Simulation summary

r2SCAN meta-GGA gives Cs2GeF6 [Fm-3m] an average volume per atom of 20.1 Å³ per atom. When Cs2GeF6 (Fm-3m) is measured, the volume is 20.18 Å³/atom (diffraction). r2SCAN+rVV10 predicts that SnCs2I4Br2 [I4/mmm, #139] has an average volume per atom of 40.8 Å³ per atom. r2SCAN+rVV10 gives Al2CaTe4 [I-4, #82] an average volume per atom of 33.1 Å³ per atom. r2SCAN meta-GGA predicts that ordered In0.5Al0.5GaO3 [Cm, #8] (remark: doubtful) has an average volume per atom of 11.2 Å³ per atom.